Simulation summary

## Ba2TaNbO6 [P4/mmm], 1 + 1 superlattice
PBEsol+DMFT results
electronic heat capacity coefficient γ: 10.24 mJ/(mol K²)

## BaMg3 [Cmcm, #63]
r2SCAN results
energy above hull: 71 meV/atom
cohesive energy: 1.81 eV/atom
states at Fermi level: 0.63 per eV per atom
unenhanced Sommerfeld coefficient: 5.96 mJ/(mol K²)
density: 2.68 g/cm³

## MgHfAgAu [F-43m]
r2SCAN results
energy above hull: 47 meV/atom
cohesive energy: 3.94 eV/atom
states at Fermi level: 0.43 per eV per atom
unenhanced Sommerfeld coefficient: 4.04 mJ/(mol K²)
density: 11.46 g/cm³
formation energy with spin-orbit coupling: -0.370 eV/atom

## BaN2Zr [P4/nmm, #129]
r2SCAN results
volume at 300 K: 18.44 Å³/atom
density at 300 K: 5.78 g/cm³
static bulk modulus: 106 GPa
bulk modulus at 0 K: 104 GPa
bulk modulus at 300 K: 102 GPa
heat capacity at constant pressure at 300 K: 83.2 J/(mol K)

## ordered Ga0.5Al0.5Sb [I-42d, #122]
PBEsol results
lowest optical phonon at the zone centre (negative if imaginary): 55.22 cm⁻¹
heat capacity at constant pressure at 300 K: 46.68 J/(mol K)

## IrNb4Ru5 [P-1, #2]
r2SCAN results
energy above hull: 55 meV/atom
cohesive energy: 6.73 eV/atom
states at Fermi level: 0.58 per eV per atom
unenhanced Sommerfeld coefficient: 13.7 mJ/(mol K²)
density: 11.5 g/cm³
formation energy with spin-orbit coupling: -0.302 eV/atom

## Ge3PV12 [Pmmm, #47]
r2SCAN results
energy above hull: 8 meV/atom
cohesive energy: 4.91 eV/atom
states at Fermi level: 1.23 per eV per atom
unenhanced Sommerfeld coefficient: 46.6 mJ/(mol K²)
density: 6.87 g/cm³

## P2Si2Zr5 [Cmce, #64]
r2SCAN results
energy above hull: 0.0 meV/atom
cohesive energy: 6.17 eV/atom
states at Fermi level: 0.29 per eV per atom
unenhanced Sommerfeld coefficient: 6.21 mJ/(mol K²)
density: 5.78 g/cm³

## MnNa3Pu2Se6 [C2/m, #12]
r2SCAN+rVV10 results
energy above hull: 10 meV/atom
cohesive energy: 4.04 eV/atom
states at Fermi level: 0.29 per eV per atom
unenhanced Sommerfeld coefficient: 8.2 mJ/(mol K²)
density: 6.09 g/cm³
formation energy with spin-orbit coupling: -1.504 eV/atom

## NbS3SeSn [Pm, #6]
PBEsol+DMFT results
electronic heat capacity coefficient γ: 8.964 mJ/(mol K²)

## NbS2Se6Sn3 [P3m1, #156]
PBEsol+DMFT results
electronic heat capacity coefficient γ: 10.15 mJ/(mol K²)

## BaBi2Sn6 [C2/m, #12]
r2SCAN+rVV10 results
energy above hull: 71 meV/atom
cohesive energy: 3.33 eV/atom
states at Fermi level: 0.29 per eV per atom
unenhanced Sommerfeld coefficient: 6.21 mJ/(mol K²)
density: 7.44 g/cm³
formation energy with spin-orbit coupling: -0.198 eV/atom

## Co4NiGa5 [P4/mmm]
r2SCAN results
energy above hull: 16 meV/atom
cohesive energy: 4.00 eV/atom
states at Fermi level: 0.34 per eV per atom
unenhanced Sommerfeld coefficient: 7.9 mJ/(mol K²)
density: 9.09 g/cm³

## Rh6Ti5V [Immm, #71]
r2SCAN results
energy above hull: 0.0 meV/atom
cohesive energy: 5.84 eV/atom
states at Fermi level: 0.59 per eV per atom
unenhanced Sommerfeld coefficient: 16.6 mJ/(mol K²)
density: 8.61 g/cm³

## ordered SrTe0.8Se0.2 [I4/mmm, #139]
r2SCAN+rVV10 results
isochoric heat capacity (50 K): 26.4 J/(mol K)
isochoric heat capacity (100 K): 41.4 J/(mol K)
isochoric heat capacity (200 K): 47.6 J/(mol K)
isochoric heat capacity (298 K): 48.8 J/(mol K)
isochoric heat capacity (600 K): 49.6 J/(mol K)
isochoric heat capacity (1000 K): 49.8 J/(mol K)

## β-MoGe2 [I4/mmm]
PBEsol+DMFT results
electronic heat capacity coefficient γ: 1.305 mJ/(mol K²)

## ordered Ta0.5Nb0.5V5 [C2/m, #12]
PBEsol+DMFT results
electronic heat capacity coefficient γ: 30.732 mJ/(mol K²)

## CuPtWO6 [Pc]
r2SCAN results
isochoric heat capacity (50 K): 22.5 J/(mol K)
isochoric heat capacity (100 K): 65.7 J/(mol K)
isochoric heat capacity (200 K): 129.6 J/(mol K)
isochoric heat capacity (298 K): 166.5 J/(mol K)
isochoric heat capacity (600 K): 206.1 J/(mol K)
isochoric heat capacity (1000 K): 216.9 J/(mol K)

## C40 CrSi2 [P6_222, #180]
PET-OMAD-S (machine-learned potential) results
lowest optical phonon at the zone centre (negative if imaginary): 192.0 cm⁻¹
mean linear thermal expansion coefficient at 300 K: 7.837 10⁻⁶/K
thermal expansion coefficient across the c axis at 300 K: 9.046 10⁻⁶/K
thermal expansion coefficient along the c axis at 300 K: 5.419 10⁻⁶/K
mean Grüneisen parameter at 300 K: 1.621
heat capacity at constant pressure at 300 K: 61.95 J/(mol K)
observed: linear thermal expansion coefficient 13 10⁻⁶/K (hexagonal), linear thermal expansion coefficient 9.2 10⁻⁶/K (in the basal plane, 293 to 873 K), linear thermal expansion coefficient 7.4 10⁻⁶/K (along c, 293 to 873 K), Grüneisen parameter 2 (295 K, approximate), heat capacity 60.37 J/(mol K) (300 K, bulk sample)

## W4Ni2C [Fd-3m]
r2SCAN results
vibrational entropy (50 K): 15.4 J/(mol K)
vibrational entropy (100 K): 61.6 J/(mol K)
vibrational entropy (200 K): 142.1 J/(mol K)
vibrational entropy (298 K): 200.2 J/(mol K)
vibrational entropy (600 K): 312.9 J/(mol K)
vibrational entropy (1000 K): 399.7 J/(mol K)

## InNi2SSe2 [Cc, #9]
r2SCAN results
energy above hull: 81 meV/atom
cohesive energy: 3.73 eV/atom
states at Fermi level: 0.14 per eV per atom
unenhanced Sommerfeld coefficient: 1.98 mJ/(mol K²)
density: 5.50 g/cm³

## Hg3AsS4Cl [P63mc]
r2SCAN+rVV10 results
isochoric heat capacity (50 K): 92.7 J/(mol K)
isochoric heat capacity (100 K): 144.0 J/(mol K)
isochoric heat capacity (200 K): 193.5 J/(mol K)
isochoric heat capacity (298 K): 208.8 J/(mol K)
isochoric heat capacity (600 K): 220.5 J/(mol K)
isochoric heat capacity (1000 K): 223.2 J/(mol K)

## AgCo3Ru [R3m, #160]
PBEsol+DMFT results
electronic heat capacity coefficient γ: 48.255 mJ/(mol K²)

## Cu3V [Fm-3m, #225]
PBEsol+DMFT results
electronic heat capacity coefficient γ: 11.036 mJ/(mol K²)

## GeHfRu4Zn2 [P4/mmm, #123]
PBEsol+DMFT results
electronic heat capacity coefficient γ: 22.936 mJ/(mol K²)

## Bi2In8Sn3 [C2/m, #12]
r2SCAN results
energy above hull: 99 meV/atom
cohesive energy: 2.51 eV/atom
states at Fermi level: 0.47 per eV per atom
unenhanced Sommerfeld coefficient: 14.4 mJ/(mol K²)
density: 7.56 g/cm³
formation energy with spin-orbit coupling: 0.072 eV/atom

## Fe13Si2 [P-1, #2]
r2SCAN results
energy above hull: 9 meV/atom
cohesive energy: 4.79 eV/atom
states at Fermi level: 0.47 per eV per atom
unenhanced Sommerfeld coefficient: 16.5 mJ/(mol K²)
density: 7.50 g/cm³

## CaMg2P2 [P-3m1]
r2SCAN results
vibrational entropy (50 K): 5.0 J/(mol K)
vibrational entropy (100 K): 28.5 J/(mol K)
vibrational entropy (200 K): 83.0 J/(mol K)
vibrational entropy (298 K): 125.0 J/(mol K)
vibrational entropy (600 K): 207.0 J/(mol K)
vibrational entropy (1000 K): 269.5 J/(mol K)

## Co3Ga8Y3 [Immm, #71]
r2SCAN results
energy above hull: 44 meV/atom
cohesive energy: 4.03 eV/atom
states at Fermi level: 0.31 per eV per atom
unenhanced Sommerfeld coefficient: 10.2 mJ/(mol K²)
density: 6.97 g/cm³

## SbSe4Ti [C2/m, #12]
r2SCAN+rVV10 results
energy above hull: 38 meV/atom
cohesive energy: 3.82 eV/atom
states at Fermi level: 0.36 per eV per atom
unenhanced Sommerfeld coefficient: 5.10 mJ/(mol K²)
density: 5.43 g/cm³
formation energy with spin-orbit coupling: -0.732 eV/atom

## B2Fe5Zn2 [Cmce, #64]
r2SCAN results
energy above hull: 121 meV/atom
cohesive energy: 4.35 eV/atom
states at Fermi level: 0.47 per eV per atom
unenhanced Sommerfeld coefficient: 9.90 mJ/(mol K²)
density: 7.42 g/cm³

## RhPtGa2 [P4/mmm]
r2SCAN results
energy above hull: 91 meV/atom
cohesive energy: 4.83 eV/atom
states at Fermi level: 0.30 per eV per atom
unenhanced Sommerfeld coefficient: 2.84 mJ/(mol K²)
density: 12.81 g/cm³
formation energy with spin-orbit coupling: -0.609 eV/atom